First-principles data

formula & space group & case & theory & result & expt. \\
\hline
KCu₃S₂ & C2/m & - & revPBE & calculated band gap 0.45 eV & band gap 1.46 eV (powder, UV-vis absorption) \\
Al₄PAsSb₂ & R3m & +1.2% [1-100]/[11-20] shear strain & hybrid DFT (HSE06) & mean nearest-neighbour distance 2.493 Å; shortest Sb–neighbor distance in the first coordination shell 2.594 Å; maximum distance from Sb to its first-shell neighbors 2.659 Å & - \\